ordered Cs0.5Rb0.5AuSe [Amm2, No. 38]
functional: r2SCAN+rVV10
volume: 33.2 Å³ per atom

calcium yttrium gold germanide CaYAu2Ge2 [P-3m1, No. 164]
functional: PET-OMat-S (machine-learned potential)
volume: 22.2 Å³ per atom

CSi3Sn [Cm, No. 8]
functional: DFT (r2SCAN)
volume: 17.6 Å³ per atom

K3ErTm2Se6 [C2/m]
functional: r2SCAN+rVV10
volume: 27.7 Å³ per atom

ScCo2 [Fd-3m]
functional: DFT (r2SCAN)
volume: 13.7 Å³ per atom
expt.: volume = 13.63 Å³/atom (diffraction)

hafnium gallium carbide Hf6Ga2C [P4/mmm, No. 123]
functional: DFT (PBEsol)
volume: 18.1 Å³ per atom

Ga4O8Si [C2/m, No. 12]
functional: DFT (r2SCAN)
volume: 10.5 Å³ per atom

mercury manganese telluride HgMnTe2 [P-4m2, No. 115]
functional: r2SCAN+rVV10
volume: 32.6 Å³ per atom

copper tungsten sulfide CuWS4 [P2/c, No. 13]
functional: DFT (PBEsol)
volume: 16.7 Å³ per atom

aluminum sulfide AlS2 [P-1, No. 2]
functional: PET-OMat-S+D3(BJ) (machine-learned potential)
remark: doubtful: it relaxed to a cell whose proportions differ from the given one's by over 8%
volume: 21.3 Å³ per atom

CuGd3GeS7 [P6_3, No. 173]
functional: DFT (r2SCAN)
volume: 20.9 Å³ per atom

NaZr2TiF11 [C2/m]
functional: r2SCAN+U
volume: 14.8 Å³ per atom

brucite H2MgO2 [P-3m1, No. 164]
functional: vdW-DF-cx
volume: 8.0 Å³ per atom
expt.: volume = 8.15 Å³/atom (diffraction)

intermetallic Ta5W3 [P4/mmm, No. 123]
functional: DFT (r2SCAN)
volume: 17.1 Å³ per atom

intermetallic ScZrBi [I4/mmm, No. 139], -1.5% biaxial strain in the (110) plane
functional: MACE-MPA-0 (machine-learned potential)
volume: 23.9 Å³ per atom

S6Se4Sn3V2 [P3m1, No. 156], +3% uniaxial strain along [11-20]
functional: rev-vdW-DF2
volume: 22.3 Å³ per atom

titanium tantalum germanide TiTa5Ge3 [R3, No. 146], -0.8% biaxial strain in the (0001) plane
functional: DFT (PBEsol)
volume: 17.4 Å³ per atom

CuCdAlS3 [Cm], +2% biaxial strain in the (001) plane
functional: MACE-MPA-0 (machine-learned potential)
volume: 21.4 Å³ per atom

Hg2CdTe2S [Cmc21]
functional: r2SCAN+rVV10
volume: 31.2 Å³ per atom

lead bismuth oxide PbBi2O6 [P4_2/mnm, No. 136]
functional: hybrid DFT (HSE06)
volume: 14.8 Å³ per atom

ordered In1.5Al0.5NSb [Pmm2, No. 25]
functional: r2SCAN+SOC
volume: 22.3 Å³ per atom

ZnGaAl2 [P4/mmm]
functional: DFT (r2SCAN)
volume: 15.8 Å³ per atom

N9Sb [R-3, No. 148]
functional: HSE06+D3
volume: 15.1 Å³ per atom

Hf2S4Se2Zr [P3m1, No. 156]
functional: r2SCAN+D3(BJ)
volume: 23.4 Å³ per atom

Cu3VSeS3 [Cmc21]
functional: r2SCAN+rVV10
volume: 19.5 Å³ per atom

calcium aluminum thorium oxide CaAl2ThO6 [Pmn2_1, No. 31]
functional: DFT (r2SCAN)
volume: 10.5 Å³ per atom

cesium potassium silver antimonide CsK2Ag3Sb2 [R-3m, No. 166]
functional: DFT (PBEsol)
volume: 31.3 Å³ per atom

intermetallic SrAg2GaZn [Imm2, No. 44]
functional: hybrid DFT (HSE06)
volume: 22.6 Å³ per atom

HO4RbS [P2_1/c, No. 14]
functional: DFT (r2SCAN)
volume: 14.9 Å³ per atom
expt.: volume = 15.04 Å³/atom (diffraction)